Simulation summary

crystal  space group  measured  method  result
monoclinic RbAgRu2O8  No. 12  -  r2SCAN  E above hull 25 meV/atom; cohesive energy E_c 4.17 eV/atom; DOS at the Fermi level 0.30 per eV per atom; bare electronic specific heat coefficient γ 8.4 mJ/(mol K²); theoretical density 4.20 g/cm³
orthorhombic Mg3Ni4As4  No. 71  -  r2SCAN  E above hull 62 meV/atom; cohesive energy E_c 3.64 eV/atom; DOS at the Fermi level 0.43 per eV per atom; bare electronic specific heat coefficient γ 11.0 mJ/(mol K²); theoretical density 6.18 g/cm³
tetragonal Hf4FeSi  No. 124  -  r2SCAN  E above hull 84 meV/atom; cohesive energy E_c 6.17 eV/atom; DOS at the Fermi level 0.56 per eV per atom; bare electronic specific heat coefficient γ 7.86 mJ/(mol K²); theoretical density 11.97 g/cm³; formation energy E_f calculated with spin–orbit coupling (SOC) -0.379 eV/atom
trigonal Hf2CoCu3Al2  No. 156  -  r2SCAN  E above hull 47 meV/atom; cohesive energy E_c 4.91 eV/atom; DOS at the Fermi level 0.45 per eV per atom; bare electronic specific heat coefficient γ 8.48 mJ/(mol K²); theoretical density 9.25 g/cm³; formation energy E_f calculated with spin–orbit coupling (SOC) -0.373 eV/atom
monoclinic Y8Pd2Zn  No. 12  -  r2SCAN  E above hull 45 meV/atom; cohesive energy E_c 4.26 eV/atom; DOS at the Fermi level 0.99 per eV per atom; bare electronic specific heat coefficient γ 25.6 mJ/(mol K²); theoretical density 5.53 g/cm³
monoclinic CaY3Pt4  No. 6  -  r2SCAN  E above hull 6 meV/atom; cohesive energy E_c 5.90 eV/atom; DOS at the Fermi level 0.51 per eV per atom; bare electronic specific heat coefficient γ 9.60 mJ/(mol K²); theoretical density 10.14 g/cm³; formation energy E_f calculated with spin–orbit coupling (SOC) -1.213 eV/atom
tetragonal Sc2MgPd4Al  No. 123  -  r2SCAN  E above hull 3 meV/atom; cohesive energy E_c 4.62 eV/atom; DOS at the Fermi level 0.51 per eV per atom; bare electronic specific heat coefficient γ 9.60 mJ/(mol K²); theoretical density 7.18 g/cm³
cubic SrRuO3  No. 221  SrRuO3 (Pnma): Sommerfeld coefficient 30 mJ/(mol K²) (from 1 to 7 K, by relaxation calorimetry, on a polycrystal); SrRuO3 (orthorhombic, Pnma): density 6.484 g/cm³  r2SCAN  E above hull 26 meV/atom; cohesive energy E_c 5.35 eV/atom; DOS at the Fermi level 0.23 per eV per atom; bare electronic specific heat coefficient γ 2.75 mJ/(mol K²); theoretical density 6.43 g/cm³
monoclinic Ba6HgTe3I2  No. 12  -  r²SCAN+rVV10  E above hull 23 meV/atom; cohesive energy E_c 3.73 eV/atom; DOS at the Fermi level 0.37 per eV per atom; bare electronic specific heat coefficient γ 10.4 mJ/(mol K²); theoretical density 5.35 g/cm³; formation energy E_f calculated with spin–orbit coupling (SOC) -1.689 eV/atom
orthorhombic CaPdPb  No. 62  -  r2SCAN  E above hull 0.0 meV/atom; cohesive energy E_c 3.70 eV/atom; DOS at the Fermi level 0.43 per eV per atom; bare electronic specific heat coefficient γ 3.06 mJ/(mol K²); theoretical density 8.23 g/cm³; formation energy E_f calculated with spin–orbit coupling (SOC) -0.700 eV/atom
tetragonal La2YAg  No. 139  -  r2SCAN  E above hull 42 meV/atom; cohesive energy E_c 3.83 eV/atom; DOS at the Fermi level 1.12 per eV per atom; bare electronic specific heat coefficient γ 10.60 mJ/(mol K²); theoretical density 6.39 g/cm³
hexagonal BaPdAs  No. 187  -  r²SCAN+rVV10  E above hull 0.0 meV/atom; cohesive energy E_c 4.31 eV/atom; DOS at the Fermi level 0.49 per eV per atom; bare electronic specific heat coefficient γ 3.45 mJ/(mol K²); theoretical density 6.84 g/cm³
orthorhombic SrNi5Ge3  No. 63  -  r2SCAN  E above hull 0.0 meV/atom; cohesive energy E_c 4.51 eV/atom; DOS at the Fermi level 0.48 per eV per atom; bare electronic specific heat coefficient γ 10.08 mJ/(mol K²); theoretical density 7.39 g/cm³
orthorhombic Ag4ZnGa  No. 25  -  r2SCAN  E above hull 34 meV/atom; cohesive energy E_c 2.63 eV/atom; DOS at the Fermi level 0.21 per eV per atom; bare electronic specific heat coefficient γ 2.94 mJ/(mol K²); theoretical density 9.43 g/cm³
tetragonal Ti8PdCu3  No. 123  -  r2SCAN  E above hull 4 meV/atom; cohesive energy E_c 4.64 eV/atom; DOS at the Fermi level 0.42 per eV per atom; bare electronic specific heat coefficient γ 11.8 mJ/(mol K²); theoretical density 6.11 g/cm³
tetragonal SrZn4  No. 139  -  r2SCAN  E above hull 18 meV/atom; cohesive energy E_c 1.78 eV/atom; DOS at the Fermi level 0.48 per eV per atom; bare electronic specific heat coefficient γ 5.65 mJ/(mol K²); theoretical density 5.79 g/cm³
monoclinic HfTi2NiPd3As4  No. 6  -  r2SCAN  E above hull 33 meV/atom; cohesive energy E_c 4.78 eV/atom; DOS at the Fermi level 0.18 per eV per atom; bare electronic specific heat coefficient γ 4.5 mJ/(mol K²); theoretical density 8.69 g/cm³; formation energy E_f calculated with spin–orbit coupling (SOC) -0.762 eV/atom
tetragonal V2Re  No. 139  -  r2SCAN  E above hull 0.0 meV/atom; cohesive energy E_c 6.02 eV/atom; DOS at the Fermi level 0.44 per eV per atom; bare electronic specific heat coefficient γ 3.09 mJ/(mol K²); theoretical density 11.77 g/cm³; formation energy E_f calculated with spin–orbit coupling (SOC) -0.377 eV/atom
La4Zn3  R-3m  -  r2SCAN  E above hull 75 meV/atom; cohesive energy E_c 3.09 eV/atom; DOS at the Fermi level 1.17 per eV per atom; bare electronic specific heat coefficient γ 19.25 mJ/(mol K²); theoretical density 6.16 g/cm³
tetragonal Sc2NiGa5  No. 139  -  r2SCAN  E above hull 113 meV/atom; cohesive energy E_c 3.86 eV/atom; DOS at the Fermi level 0.35 per eV per atom; bare electronic specific heat coefficient γ 6.64 mJ/(mol K²); theoretical density 6.47 g/cm³
Ti4SiP  P4/mcc  -  r2SCAN  E above hull 71 meV/atom; cohesive energy E_c 5.36 eV/atom; DOS at the Fermi level 0.46 per eV per atom; bare electronic specific heat coefficient γ 6.54 mJ/(mol K²); theoretical density 4.63 g/cm³
monoclinic Ir2VTe6  No. 12  -  r2SCAN  E above hull 31 meV/atom; cohesive energy E_c 4.00 eV/atom; DOS at the Fermi level 0.24 per eV per atom; bare electronic specific heat coefficient γ 5.04 mJ/(mol K²); theoretical density 8.85 g/cm³; formation energy E_f calculated with spin–orbit coupling (SOC) -0.366 eV/atom
tetragonal La2YAu  No. 99  -  r2SCAN  E above hull 56 meV/atom; cohesive energy E_c 4.30 eV/atom; DOS at the Fermi level 0.86 per eV per atom; bare electronic specific heat coefficient γ 8.16 mJ/(mol K²); theoretical density 7.61 g/cm³; formation energy E_f calculated with spin–orbit coupling (SOC) -0.458 eV/atom
hexagonal Rb6KO4  No. 186  -  r²SCAN+rVV10  E above hull 39 meV/atom; cohesive energy E_c 2.68 eV/atom; DOS at the Fermi level 0.89 per eV per atom; bare electronic specific heat coefficient γ 23.1 mJ/(mol K²); theoretical density 3.96 g/cm³
YNi2In  Pmma  -  r2SCAN  E above hull 0.0 meV/atom; cohesive energy E_c 4.42 eV/atom; DOS at the Fermi level 0.69 per eV per atom; bare electronic specific heat coefficient γ 6.48 mJ/(mol K²); theoretical density 7.56 g/cm³
monoclinic HfTi2Co4As4  No. 6  -  r2SCAN  E above hull 110 meV/atom; cohesive energy E_c 4.81 eV/atom; DOS at the Fermi level 0.41 per eV per atom; bare electronic specific heat coefficient γ 10.7 mJ/(mol K²); theoretical density 8.28 g/cm³; formation energy E_f calculated with spin–orbit coupling (SOC) -0.620 eV/atom
MgAg4As2  R-3m  -  r2SCAN  E above hull 137 meV/atom; cohesive energy E_c 2.77 eV/atom; DOS at the Fermi level 0.09 per eV per atom; bare electronic specific heat coefficient γ 1.54 mJ/(mol K²); theoretical density 7.78 g/cm³
orthorhombic MgTi5Pt6  No. 71  -  r2SCAN  E above hull 42 meV/atom; cohesive energy E_c 5.89 eV/atom; DOS at the Fermi level 0.64 per eV per atom; bare electronic specific heat coefficient γ 18.2 mJ/(mol K²); theoretical density 12.87 g/cm³; formation energy E_f calculated with spin–orbit coupling (SOC) -0.938 eV/atom
orthorhombic Mn3Ru  No. 71  -  r2SCAN  E above hull 6 meV/atom; cohesive energy E_c 4.14 eV/atom; DOS at the Fermi level 0.49 per eV per atom; bare electronic specific heat coefficient γ 4.64 mJ/(mol K²); theoretical density 8.00 g/cm³
tetragonal Pt5SnGe  No. 123  -  r2SCAN  E above hull 0.0 meV/atom; cohesive energy E_c 5.50 eV/atom; DOS at the Fermi level 0.12 per eV per atom; bare electronic specific heat coefficient γ 2.03 mJ/(mol K²); theoretical density 16.91 g/cm³; formation energy E_f calculated with spin–orbit coupling (SOC) -0.373 eV/atom
tetragonal YFePt6  No. 123  -  r2SCAN  E above hull 20 meV/atom; cohesive energy E_c 6.02 eV/atom; DOS at the Fermi level 0.61 per eV per atom; bare electronic specific heat coefficient γ 11.60 mJ/(mol K²); theoretical density 17.1 g/cm³; formation energy E_f calculated with spin–orbit coupling (SOC) -0.624 eV/atom
SrMgPtAg  R3m  -  r2SCAN  E above hull 72 meV/atom; cohesive energy E_c 3.58 eV/atom; DOS at the Fermi level 0.32 per eV per atom; bare electronic specific heat coefficient γ 3.04 mJ/(mol K²); theoretical density 7.14 g/cm³; formation energy E_f calculated with spin–orbit coupling (SOC) -0.542 eV/atom